Simulation summary

[r2SCAN] ReBe3 (Pm-3m, #221): volume = 10 Å³/atom
[r2SCAN with spin–orbit coupling] C5H8LiNO4 (P1), holes (remark: The holes are so heavy that they may hop rather than move in bands, which the calculation assumes): Seebeck coefficient at 300 K (doping 1e+18 per cm³) = 706 μV/K, Seebeck coefficient at 300 K (doping 1e+19 per cm³) = 508 μV/K, Seebeck coefficient at 300 K (doping 1e+20 per cm³) = 310 μV/K, Seebeck coefficient at 300 K (doping 1e+21 per cm³) = 121 μV/K
[derived from AMSET without the carriers' screening of phonons (r2SCAN's bands fitted to HSE06's, with spin-orbit coupling), and from the phonons' Boltzmann equation (r2SCAN+rVV10)] YGeTe3 (Cmc21), temperature: 300: peak figure of merit with holes at 900 K for the lattice scaled from 300 K = 0.81
[r2SCAN+rVV10] C16H13NO4 (P-1): field gradient Vzz (N) = -2.56 ×10²¹ V/m², field gradient's asymmetry (N) = 0.17, quadrupole coupling size (N) = 1.26 MHz, highest NQR line (N) = 1.00 MHz
[r2SCAN+rVV10] K2LiCuCl6 (P21/c, #14): hole mass (at 10° from the normal to the bc plane) = 1.7 m_e, hole mass (along b) = 4.2 m_e, hole mass (at 10° from c) = 6.1 m_e
[r2SCAN] LaAu6In2 (Immm, #71): field gradient Vzz (La) = 4.63 ×10²¹ V/m², field gradient's asymmetry (La) = 0.14, quadrupole coupling size (La) = 23.1 MHz, highest NQR line (La) = 4.94 MHz, field gradient Vzz (In) = -10.4 ×10²¹ V/m², field gradient's asymmetry (In) = 0.80
[r2SCAN+rVV10] P63/mmc PdTe(10-10) on F-43m AlAs(110) (remark: this method failed a lab check: work of separation): work of separation = 0.972 J/m²
[r2SCAN] Pd9Si2 (Pnma, #62), T = 300 K (remark: metallic, and in good metals electrons carry most of the heat; the lattice part leaves out scattering by electrons, so may be too high): lattice thermal conductivity (a) = 1.6 W/(m K), lattice thermal conductivity (b) = 1.4 W/(m K), lattice thermal conductivity (c) = 1.2 W/(m K)
[r2SCAN+rVV10 with HSE06 band edges] I-42d CuAlSe2(110) on P-4m2 Si3Ge(112) [diamond structure (110)] (remark: not checked against measurements): valence offset (film less substrate) = -1.02 eV, conduction offset (film less substrate) = 0.46 eV
[r2SCAN+rVV10] (C10H6)(C8H4N2) (P-1, #2): formation energy = 0.2 eV/atom
[LDA] Zn (Fm-3m, #225): volume = 13 Å³/atom [measured: Zn (P63/mmc): volume 15.21 Å³/atom (diffraction)]
[r2SCAN] 3C-SiC (F-43m): band gap's slope at 300 K (by thermal expansion) = 0.00 meV/K, band gap's zero point shift (by thermal expansion) = 5 meV, band gap's shift at 300 K (by thermal expansion) = 6 meV
[r2SCAN with spin–orbit coupling] YFe2GeSi (I4mm, #107): spin magnetisation = 0.75 T
[r2SCAN] HfCoGa2 (I4mm, #107): magnetic moment = 0.0 μB/atom
[r2SCAN] RbAmO3 (Pm-3m): energy above hull = 18 meV/atom, cohesive energy = 4.71 eV/atom, density = 8.02 g/cm³, formation energy with spin-orbit coupling = -2.517 eV/atom
[r2SCAN+rVV10 with HSE06 band edges] tetragonal Pd4Se (100) deposited on tetragonal SnO2 (100) (remark: this method failed a lab check: a barrier's change between two metals on one substrate): electron barrier = 0.0974 eV, hole barrier = 2.76 eV